Calculated properties

formula  symmetry  case  experimental value  method  remark  result
amorphous Si53Al47 oxynitride with 50% N  -  -  -  r2SCAN+rVV10  a learned potential made the glass; this method failed its lab check; its conductivities tend to be low  Allen-Feldman thermal conductivity at 600 K 1.61 W/m-K
Sc2Fe3Ge  P63/mmc  -  -  DFT (r2SCAN)  -  interband part of Im ε(ω) at a photon energy of 0.5 eV 37; interband part of Im ε(ω) at a photon energy of 0.75 eV 52; interband part of Im ε(ω) at a photon energy of 1 eV 47; interband part of Im ε(ω) at a photon energy of 1.25 eV 37; interband part of Im ε(ω) at a photon energy of 1.5 eV 32; interband part of Im ε(ω) at a photon energy of 2 eV 23
trigonal Na4UO2(CO3)3  -  -  -  r2SCAN + SOC  -  spin-orbit-induced spin splitting in the valence band 0.00 meV; linear-in-k valence-band spin-splitting parameter 0.00 eV Å; spin-splitting energy ΔE (CB) 0.00 meV; spin-splitting strength α in the conduction band 0.00 eV Å
Zr3IrS  Cmcm  -  -  DFT (r2SCAN)  -  Vzz at the S nucleus 1.18 ×10²¹ V/m²; EFG asymmetry (S) 0.33; abs(CQ) for S 1.97 MHz; highest NQR transition frequency for S 1.00 MHz
GaGeTe3  Cmc21  -  -  r2SCAN+rVV10  elastically unstable  C44 -0.6 GPa; C55 20.2 GPa; C66 3.7 GPa
Ba4Ag2Mn2O2(AsO3)(AsO4)3  P1  -  -  r2SCAN+U  -  electron effective mass for density of states calculations 5.3 m0; CB effective density of states at 300 K 3.1e+20 cm^-3; energy separation to the next conduction band of the same spin 0.14 eV; absolute energy difference between the majority- and minority-spin conduction band edges 1.44 eV; effective mass (holes) 4.0 m0; valence-band density-of-states effective mass 3.1 m0
RbVO2(SeO4)·3H2O  P21  (100) surface, ending in H over O and O  -  DFT (r2SCAN)  -  Δz of surface H (positive away from the slab center) -0.85 Å
tetragonal CsReO4  I41/amd  -  -  DFT (r2SCAN)  -  bulk modulus B 18 GPa
Cd2OSe  I-42d  (102) surface, ending in Cd over Cd2O2Se2, from the bulk band edges  -  hybrid DFT (HSE06)  -  conduction band minimum below the vacuum level 5.32 eV
MoInO4  Cmmm  -  -  DFT (PBEsol)  -  lowest Γ-point phonon frequency excluding acoustic modes (imaginary reported as negative) -28.12 1/cm
TiNi12Sb3  P4/mmm  -  -  PBEsol+DMFT  -  maximum long-time d-shell magnetic moment in the paramagnetic phase 0.089 Bohr magnetons; largest unscreened (instantaneous) d-shell local moment 1.595 Bohr magnetons
OsO4  C2/c  -  OsO4 (C2): volume 16.43 Å³/atom (diffraction)  LAK  -  cell volume per atom 15.0 A^3/atom
CdZr2Al  P4/mmm  -  -  DFT (LDA)  -  Debye temperature ΘD from the average sound velocity 321.1 K
Bi2Ti2O7  I41md  -  -  a learned potential, on a structure that the potential relaxed and DFT didn't  -  volume of the MLFF-optimized structure without DFT optimization 12.69 A^3/atom; MLIP formation energy (MLIP-relaxed structure, no DFT relaxation) -2.320 eV atom⁻¹; ΔE_MLIP vs. competing phases (MLIP-relaxed, not DFT-relaxed) 39 meV per atom
Cs2LiPa2Se6  C2/m  -  -  r2SCAN+rVV10 shifted to the HSE06 gap  -  long-wavelength refractive index 2.47; ion-clamped dielectric constant 6.09; refractive index at 589 nm 2.35; long-wavelength birefringence 0.619; birefringence at 589 nm 0.437; threshold energy for direct absorption of 1 per micrometer 1.07 eV
C18H20CuN2O4  P-1  -  volume 9.09 Å³/atom (150 K, diffraction)  r2SCAN+rVV10  -  cell volume per atom 8.6 A^3/atom
LiAl3As2S2  Pmc21  -  -  hybrid DFT (HSE06)  -  calculated bandgap energy 2.62 eV
CaTiTeO6  P312  N_O center  -  r2SCAN with HSE06 band edges  -  ZPL position for hole capture by a center of charge -1 2.56 eV; lattice relaxation energy for hole capture by the -1 charge state 1.17 eV; mean phonon energy ħω for hole capture at q = -1 63 meV; lower bound on the HR factor for hole capture at charge -1 18.6; classical barrier for nonradiative hole capture in charge state -1 0.41 eV; emission peak energy for radiative hole capture in charge state -1 1.38 eV
La4N3H  Cmmm  -  -  DFT (r2SCAN)  -  bulk elastic modulus 101 GPa
Hg3BeTe4  I-42m  -  -  HSE06 + SOC  -  undoped electrical conductivity over relaxation time at 300 K 5.9e-06 ×10¹⁸ per Ω m s; undoped electrical conductivity over relaxation time at 600 K 0.0067 ×10¹⁸ per Ω m s; undoped electrical conductivity over relaxation time at 900 K 0.087 ×10¹⁸ per Ω m s
AlSb0.745As0.255  F-43m  randomly mixed alloy  -  r2SCAN+rVV10  -  cell volume per atom 27.4 A^3/atom
interface between RhO2 and GaAs(001)  -  -  -  r2SCAN with HSE06 band edges  this method failed its lab check  Schottky barrier to the conduction band 1.20 eV; Schottky barrier to the valence band 0.03 eV
ScIr(BO3)2  R-3  -  -  DFT (r2SCAN)  -  density 6.11 g/cm³; signed distance to the hull of all other phases (positive above) 74 meV per atom; E_coh 6.48 eV atom⁻¹
Mn3Co  P4/mmm  -  -  DFT (r2SCAN)  -  real part ε1 of the complex permittivity for 633 nm light 11; imaginary part of the dielectric constant at a wavelength of 633 nm 25
HfPtAl  P63/mmc  -  -  MS0  -  formation energy from the elements -1.03 eV atom⁻¹
Hf4RhPd3  Pm  -  -  DFT (r2SCAN)  -  C11 216 GPa; C12 155 GPa; C13 151 GPa; C22 240 GPa; C23 132 GPa; C33 153 GPa
ullmannite-type IrSbSe  -  -  -  DFT (LDA)  -  calculated bandgap energy 1.13 eV
V4Ni  C2/m  -  -  DFT (PBEsol)  -  lowest Γ-point phonon frequency excluding acoustic modes (imaginary reported as negative) 130.9 1/cm
Y3Pd2Al7  R-3m  -  -  DFT (r2SCAN)  -  cell volume per atom 18.8 A^3/atom
stibnite (Sb2S3)  -  -  cohesive energy 3.12 eV per atom (heats of formation), density 4610 kg/m³, or 4.61 g/cm³, formation enthalpy -141.8 kJ/mol, or -0.2939 eV/atom (298 K)  r2SCAN+rVV10  -  energy above the ground-state hull 0.0 meV per atom; E_coh 3.28 eV atom⁻¹; density 4.56 g/cm³; SOC-corrected formation energy -0.309 eV atom⁻¹
TiNbGaC  P63mc  -  -  DFT (r2SCAN)  -  calculated bandgap energy 0.00 eV
Hf4CuP  P4/mcc  -  -  DFT (r2SCAN)  -  cell volume per atom 18.1 A^3/atom